Calculated properties

a-Ge₁₅Si₂₂Te₅₀Se₁₃ by r2SCAN with HSE06's shift (remark: a learned potential made the glass) → index of refraction at 1550 nm 3.144
Ba3SrY2Sb2O12 [R3] by r²SCAN → mean atoms-in-molecules (AIM) charge on Ba 1.58 e, mean atoms-in-molecules (AIM) charge on Sr 1.64 e, mean atoms-in-molecules (AIM) charge on Y 2.22 e, mean atoms-in-molecules (AIM) charge on Sb 3.05 e, mean atoms-in-molecules (AIM) charge on O -1.41 e
orthorhombic Ba₃SrS₄ [Cmmm, no. 65] by r2SCAN+rVV10 → single-axis rms displacement u_rms (Ba, 298 K) 0.096 Å, single-axis rms displacement u_rms (Sr, 298 K) 0.100 Å, single-axis rms displacement u_rms (S, 298 K) 0.102 Å
Ag2Ni3Zn [P4/mmm] by r²SCAN → density of electronic states g(E) within roughly 0.2 eV on either side of the Fermi level 0.828 states/eV per atom
TaNb2Mo2Rh [I4mm], at 12 GPa by PET-OMAD-S (machine-learned potential) → softest optical mode frequency at q = 0 (negative if unstable) 79.78 cm⁻¹
FeP2TeO8 [P-1] by HSE → max. abs. magnetic moment per Fe atom (within atomic spheres) 3.33 Bohr magnetons
tetragonal NiPdAs [P4/nmm, no. 129] by r²SCAN → 450 nm reflectance 44 %, 550 nm reflectance 49 %, 633 nm reflectance 47 %, 650 nm reflectance 47 %
orthorhombic SrYO(BO₃) [Pnma, no. 62], 300 K by r²SCAN → lattice contribution to the thermal conductivity 3.6 W/(m·K), κ_lat without phonon-isotope scattering 3.7 W/(m·K), polycrystalline lattice thermal conductivity (100 nm grain size) 2.7 W/(m·K), phonon thermal diffusivity 1.7 mm²/s, isochoric heat capacity per unit volume 2.16 MJ/(m³ K), heat-capacity-weighted anharmonic linewidth (% of frequency) 2.0
tetragonal Hf₄IrSi [P4/mcc, no. 124] by r²SCAN → bare intraband plasma frequency ħω_p 2.59 eV, smallest eigenvalue of the unscreened plasma frequency tensor 2.28 eV, energy of the lowest plasmon mode 16.31 eV, −ε_1/ε_2 at 633 nm 0.10, solar absorptance of an opaque sample 42 %, T_vis of a 10 nm film 27 %
monoclinic Mo₂Rh₃Ir₃ [Pm, no. 6] by r²SCAN → bare intraband plasma frequency ħω_p 4.99 eV, smallest eigenvalue of the unscreened plasma frequency tensor 4.80 eV, solar absorptance of an opaque sample 34 %, T_vis of a 10 nm film 8 %, hyperbolic spectral bandwidth Δ(ħω) 0.00 eV, mean imaginary dielectric constant ε₂ due to interband transitions at wavelengths of 800 to 2500 nm 52
Pm-3m HfRu(111) on R-3c FeBO3(0001) by r2SCAN+rVV10 with HSE06 band edges (remark: this method failed a lab check: a barrier's change between two metals on one substrate) → Schottky barrier height for electrons 1.00 eV, Schottky barrier height for holes 2.73 eV
Na2InI3 [Immm] by GGA-PBEsol → static ε_r 12.5
monoclinic V₂OF₇ [Pc, no. 7] by r2SCAN+U+rVV10 → minimum V–O interatomic distance 1.61 Å, minimum V–F interatomic distance 1.71 Å
rhombohedral GeSi₁₃ [R3m, no. 160] by TASK → calculated minimum direct band gap 2.252 eV
orthorhombic CsErZnTe₃ [Cmcm, no. 63] by MS2 → ΔH_f -1.12 eV per atom
BaRu6O12 [P4/n], at 600 K by r²SCAN → 50% quantile of the κ_L-weighted phonon frequency distribution for a 100 nm grain size 66 cm⁻¹, 90% quantile of the κ_L-weighted phonon frequency distribution for a 100 nm grain size 233 cm⁻¹
monoclinic SrZrSi₂O₇ [P2₁/c, no. 14], 600 K by r²SCAN → size of cubic forces relative to harmonic forces in per cent for classical thermal motion 19, percentage contribution of four-phonon processes to the scattering of heat-carrying phonons 16, coherences' conductivity κ_C as a percentage of total lattice thermal conductivity 35
hexagonal niobium monosulfide (NbS) [P-6m2, no. 187], Fe replacing Nb, doped with 25% iron by r²SCAN (remark: doubtful) → density of electronic states g(E) within roughly 0.4 eV on either side of the Fermi level 0.549 states/eV per atom, electron spin polarization in an energy window around E_F -25.81 %, net spin magnetisation per cell 3.222 Bohr magnetons, largest on-site spin moment 3.170 Bohr magnetons
TlAm2I6 [P-31m] by r2SCAN+rVV10 → absolute value of the spin moment μ_S at the Am site (SOC included) 6.18 Bohr magnetons, total spin magnetic moment with spin-orbit coupling 12.72 μB per formula unit
orthorhombic ScTaIr₂Sb₂ [Pmn2₁, no. 31], conduction-band electrons by r2SCAN+SOC (remark: The undoped crystal's own electrons and holes change the coefficient by 10 μV/K or more up to 10¹⁹ per cm³ at 900 K, and the second set's often at heavier doping and lower temperature too. Those values hang on the gap, and on giving electrons and holes the same relaxation time. HSE06 gives these bands a gap of 1.12 eV) → highest power factor normalised by the relaxation time at 300 K 4.5 ×10¹⁰ W/(m K² s), highest power factor normalised by the relaxation time at 600 K 14 ×10¹⁰ W/(m K² s), highest power factor normalised by the relaxation time at 900 K 24 ×10¹⁰ W/(m K² s)
hexagonal Na₃Ce₅Cl₁₈ [P-6, no. 174] by r2SCAN+U → E_hull 8 meV atom⁻¹, ρ 3.61 g/cm3
HgP2 [R3m] by r2SCAN and r2SCAN+rVV10 → highest polar LO phonon frequency 539 cm⁻¹
Eu2Si [Pnma] by r²SCAN → Eu 5d contribution to N(E_F) in states per eV per Eu atom 0.10, Eu 4f contribution to N(E_F) in states per eV per Eu atom 0.23, Si 3p contribution to N(E_F) in states per eV per Si atom 0.10
triclinic La(H₂PO₂)₃·H₂O [P-1, no. 2], (01-1) surface, H-terminated, with H, 2 H, P and O beneath, from the bulk band edges by HSE → conduction band minimum below the vacuum level 0.31 eV
cubic AgFeIr₂ [Fm-3m, no. 225] by GGA-PBEsol → ΔH_f 0.45 eV per atom
YRh3Al2 [P6/mmm] by r²SCAN → minimum Rh–Al interatomic distance 2.46 Å, minimum Y–Al interatomic distance 3.23 Å
Ba4Mg2BiAsSb2 [Pm] by HSE12s+SOC → softest optical mode frequency at q = 0 (negative if unstable) 38.87 cm⁻¹
monoclinic Cu₂In₂Se₃S [C2, no. 5] by HSE → calculated smallest direct gap 0.88 eV, calculated E_g (with SOC) 0.82 eV, calculated smallest direct gap including spin–orbit coupling (SOC) 0.82 eV [experimental value: CuInS0.5Se1.5 (alloy, I-42d): band gap 1.0 eV (film, spray pyrolysis); CuInSe1.5S0.5 (alloy, I-42d): band gap 1.1 eV (film, 295 K, optical transmission)]
hexagonal YZrCu₂Ga₂ [P-6m2, no. 187] by r²SCAN → volume per atom 17.9 A^3/atom
tetragonal Sr₃TiO₅ [I4/mcm, no. 140] by r²SCAN → ΔH_f -3.20 eV per atom
HoFe3B2 [P6/mmm] by PBEsol+SOC (remark: doubtful: a reported test of magnetic order or of stability may not show what is said of it) → magnetic moment per atom 1.11 μB per atom
monoclinic Bi₂Si₂O₇ [C2/m, no. 12], (20-1) surface by r²SCAN → surface energy σ 0.71 J m-2